r2SCAN+rVV10 with HSE06 band edges gives the Bi2O2Te(103) [I4/mmm]/BaMg2P2(0001) [P-3m1] interface a valence band lineup (Bi2O2Te measured from BaMg2P2) of 0.207 eV and a conduction band lineup (Bi2O2Te measured from BaMg2P2) of -1.35 eV.
r2SCAN+rVV10 predicts that AuBr (#138) (spin-paired calculation) has a volume of 27.2 Å3/atom. Measurements on AuBr (P42/ncm) find a volume of 28.02 Å³/atom (diffraction).
MS2 predicts that BaAgPb6 (P4/mmm) has a calculated band-gap energy of 0.00 eV.
r2SCAN+D3(BJ)-ATM+SOC gives RbCdCl3 (P63/mmc) (-0.75% biaxial strain in the (10-10) plane) a strain energy of 0.410 meV atom⁻¹ and a mean in-plane stress σ∥ (positive = tensile) of -0.316 GPa.
r2SCAN+rVV10 predicts that Y4As3Te (#47) has an yttrium 4d occupation number per atom of 2.0, an arsenic 4s occupation number per atom of 1.5, a barycentre of the filled part of the As 4s band referenced to the Fermi energy of -11.07 eV, an arsenic 4p occupation number per atom of 4.0, a barycentre of the filled part of the As 4p band referenced to the Fermi energy of -2.99 eV and a tellurium 5s occupation number per atom of 1.6.
r2SCAN+rVV10 and r2SCAN gives ScSe2 (#2) an αe of 0.932, a stabilisation energy of the electron polaron of 30 meV, a polaron effective mass m*p (electron) of 0.58 mₑ, a Fröhlich electron-phonon coupling parameter for holes of 0.932, a h⁺ polaron binding energy of 31 meV and a hole polaron effective mass of 0.55 mₑ.
r²SCAN gives Sc2FeCo5B2 (P4/mbm) an average atomic basin volume of scandium from Bader analysis of 9.4 Å^3, an average atomic basin volume of iron from Bader analysis of 12.1 Å^3, an average atomic basin volume of cobalt from Bader analysis of 12.5 Å^3 and an average atomic basin volume of boron from Bader analysis of 8.5 Å^3.
r²SCAN gives MnFe7 (#139) an EFG tensor eigenvalue Vzz for Mn of -0.47 ×10²¹ V/m², an asymmetry parameter of the electric field gradient at Mn of 0.00, a Mn quadrupolar coupling constant CQ (absolute value) of 3.75 MHz and a highest pure quadrupole resonance frequency of manganese of 1.13 MHz.
HSE06 + spin-orbit coupling gives electrons in SrO2 (#62) a maximum power factor per unit relaxation time (PF/τ) at room temperature of 14 ×10¹⁰ W/(m K² s), a maximum power factor per unit relaxation time (PF/τ) at 600 K of 41 ×10¹⁰ W/(m K² s) and a maximum power factor per unit relaxation time (PF/τ) at 900 K of 68 ×10¹⁰ W/(m K² s).
r²SCAN predicts that the Al-F pair (Al_Y–F_O) in C-type Y2O3 has a (2+/+) level relative to the valence band maximum of -0.01 eV, a (+/0) level relative to the valence band maximum of 4.20 eV and a (0/-) level relative to the valence band maximum of 4.41 eV.
r²SCAN predicts that Co2Al5 (#194) has a Co 3d partial density of states at the Fermi level per eV per Co atom of 0.21 and an Al 3p partial density of states at the Fermi level per eV per Al atom of 0.066.
HSE06 gives the (010) surface of Nd2Ta2O7Cl2 (C2/m) (ending in Nd2Ta2O7Cl2 over Nd2Ta2O7Cl2, from the bulk band edges) (remark: 4f levels left out) a surface ionization potential (IP) of 7.32 eV.
r2SCAN+rVV10 gives Tl3PbZrSe4I (#76) a D_calc of 7.32 g cm⁻³, a signed distance to the hull of all other phases (positive above) of 52 meV atom⁻¹ and an atomization energy per atom of 3.71 eV atom⁻¹.
HSE06 + spin-orbit coupling gives InGaAs (43.75% In)/InGaAs (62.5% In), coherently strained to (001)-oriented In0.375Ga0.625As a conduction band lineup (In0.625Ga0.375As measured from In0.4375Ga0.5625As) of -0.0952 eV, a valence band lineup (In0.4375Ga0.5625As measured from In0.625Ga0.375As) of -0.0689 eV, a calculated energy gap of In0.4375Ga0.5625As of 0.723 eV and a calculated energy gap of In0.625Ga0.375As of 0.559 eV.
r²SCAN predicts that Li2MgZnCl6 (#146) has a VB1–VB2 splitting of 0.00 eV.
r²SCAN gives full-Heusler CrCo2Al (-1% (001) biaxial strain) a minimum optical phonon frequency ω_min at the Γ point (imaginary modes negative) of 245.0 cm-1.
PBEsol predicts that Y2In2AlN5 (R-3m) has a minimum optical phonon frequency ω_min at the Γ point (imaginary modes negative) of 76.57 cm-1, a mean high-frequency relative permittivity of 8.927, a direction-averaged n(0) of 2.988 and an optical anisotropy Δn (ne − no) of -0.057.
r2SCAN+U predicts that Co2Au2O5 (#2) has a D_calc of 8.28 g cm⁻³ and a signed distance to the hull of all other phases (positive above) of 155 meV atom⁻¹.
r²SCAN predicts that CaNiZnGe2 (#119) has a maximum ρλ over the transport axes of 14.7 ×10⁻¹⁶ Ω m².
the RPA on formation and cohesion (on r2SCAN's orbitals) predicts that Hf6O (R-3) has a RPA cohesive energy of 6.63 eV atom⁻¹ and an energy of formation from the elements within the RPA of -0.84 eV atom⁻¹.
HSE06 predicts that alpha-Zn3V2O8 has a volume of 11.2 Å3/atom.
r²SCAN gives monoclinic SrNb2O6 an axial strain εa (%) at a volume strain of 1% of 0.47, a Δb/b (%) per 1% ΔV/V of 0.28 and a percent change in lattice parameter c per 1% change in volume of 0.26.
HSE06 gives an O atom occupying a F lattice site in β-BaZrF6 (lattice site 8m, reduced coordinates (0, 0.07, 0.16)) (remark: further charges may be stable) a (3+/+) level relative to the valence band maximum of 1.25 eV, a (3+/+) level's depth below the conduction band minimum of 7.47 eV, a (+/0) level relative to the valence band maximum of 2.53 eV, a (+/0) level's depth below the conduction band minimum of 6.19 eV, a (0/-) level relative to the valence band maximum of 3.56 eV and a (0/-) level's depth below the conduction band minimum of 5.15 eV.
HSE06+BSE gives C2H3AgClN (#11) (external pressure of 3 GPa) an Eb^exc of the direct-exciton ground state of 1.038 eV, an optical gap (lowest bright exciton) of 3.316 eV and a BSE refractive index at 589 nm of 2.059.
r²SCAN gives HfPd2Pt (#63) a plasma energy of 3.38 eV, a Fermi velocity vF (rms) of 5.30 ×10⁵ m/s, a λ × ρ0 of 26.1 ×10⁻¹⁶ Ω m², a smallest principal plasma frequency of 2.77 eV, a largest intraband plasma frequency of 4.09 eV and a ρ0λ along the best axis of 15.9 ×10⁻¹⁶ Ω m².
r²SCAN predicts that NbPt2 (#71) has a D(EF) with spin-orbit interaction of 0.53 per eV per atom and an atomization energy per atom with SOC of 6.30 eV atom⁻¹.
r2SCAN+rVV10 with dielectric-dependent hybrid r2SCAN band edges predicts that the CdGeAs2(110) [I-42d]/CdS(110) [F-43m] interface (remark: not checked against measurements) has a valence band lineup (CdGeAs2 measured from CdS) of 1.60 eV and a conduction band lineup (CdGeAs2 measured from CdS) of -0.55 eV.
r²SCAN gives Sc3S4 (#12) an average QTAIM charge of Sc of 1.79 e and an average QTAIM charge of S of -1.34 e.
r2SCAN+rVV10 with HSE06 band edges predicts that the Ca3V2O8(100) [C2/m]/SrSb2O6(10-11) [P-31m] interface has a valence band lineup (Ca3V2O8 measured from SrSb2O6) of 0.74 eV and a conduction band lineup (Ca3V2O8 measured from SrSb2O6) of 0.88 eV.
r2SCAN+rVV10 predicts that AuCu3-type LaBi3 has an elastic shear modulus of 14.3 GPa, a Young modulus of 39.8 GPa, a Poisson's ratio ν of 0.39, a D_calc of 10.3 g cm⁻³, a B of 58.9 GPa and a universal anisotropy index A^U of 2.9.
r²SCAN gives Ba3ZnTiWO9 (#186) a high-frequency dielectric constant of 4.36, a lattice contribution to the static dielectric constant of 20.0, a refractive index n of 2.09, a birefringence magnitude of 0.025, a sub-gap reflectivity R of 0.124 and a high-frequency polarizability α∞ of 26.2 Å³ per formula unit.
r²SCAN gives MnNi2Pt8 (#12) a plasma energy of 3.61 eV, a Fermi velocity vF (rms) of 3.04 ×10⁵ m/s, a λ × ρ0 of 13.9 ×10⁻¹⁶ Ω m², a smallest principal plasma frequency of 3.20 eV, a largest intraband plasma frequency of 3.85 eV and a ρ0λ along the best axis of 11.5 ×10⁻¹⁶ Ω m².